[lab-measured] LiCu2O2 (orthorhombic, Pnma, Z = 4, 300 K, Pnma setting, synchrotron powder X-ray diffraction): unit-cell volume = 203.5 Å³, or 10.17 Å³ per atom